## Ca2La2Rh (space group P4/mmm)
optB88-vdW results
average volume per atom: 36 Å³ per atom

## Ge2As2Te5 (space group P-3m1), -1.6% (10-10) biaxial strain
rVV10 results
average volume per atom: 28 Å³ per atom

## YxBi1−xF3 (x = 0.25) (space group Pnma), random mixed crystal
r2SCAN results
average volume per atom: 13 Å³ per atom

## InGaAl3P5 (space group Imm2), -1% (001) biaxial strain
MACE-MPA-0+D3(BJ) (machine-learned potential) results
average volume per atom: 21 Å³ per atom

## Sc2ZrPdPt2 (space group C2/c), -1% biaxial strain in the (001) plane
HSE06 results
average volume per atom: 19 Å³ per atom

## Pd3SeS3Te2 (space group P3m1)
rev-vdW-DF2 results
average volume per atom: 20 Å³ per atom

## KLiHg2Cl6 (space group R-3)
r²SCAN+rVV10 results
average volume per atom: 28 Å³ per atom

## Sr2GaAl7 (space group P-4m2)
r2SCAN results
average volume per atom: 22 Å³ per atom

## AgNb2Se4 (space group P3m1)
r²SCAN+rVV10 results
average volume per atom: 21 Å³ per atom

## KTlZrF6 (space group P-31c)
r2SCAN results
average volume per atom: 20 Å³ per atom

## Mg9Nb7O24 (space group R3)
r2SCAN results
average volume per atom: 11 Å³ per atom

## BaLaThCuAu2Bi4 (space group Cc)
r²SCAN+rVV10 results
average volume per atom: 28 Å³ per atom

## Se33S4 (space group C2)
r²SCAN+rVV10 results
average volume per atom: 27 Å³ per atom

## PbSnSSe (space group R3m)
N12 results
average volume per atom: 27 Å³ per atom

## CuSc2ZrO (space group P4/mmm)
HISS results
average volume per atom: 16 Å³ per atom

## eitelite Na2Mg(CO3)2
HSE06+D3 results
average volume per atom: 10 Å³ per atom
experimental value: volume 10.52 Å³/atom (diffraction)